{"formula": "Mn6Si7Ni16 (Fm-3m, 116 atoms per cell, diffraction)", "source": "experimental", "cell volume": "1388 Å³, or 11.96 Å³ per atom"}
{"formula": "ZrSiS (tetragonal layered, P4/nmm, Z = 2, powder XRD)", "source": "experimental", "cell volume": "101.2 Å³, or 16.86 Å³ per atom"}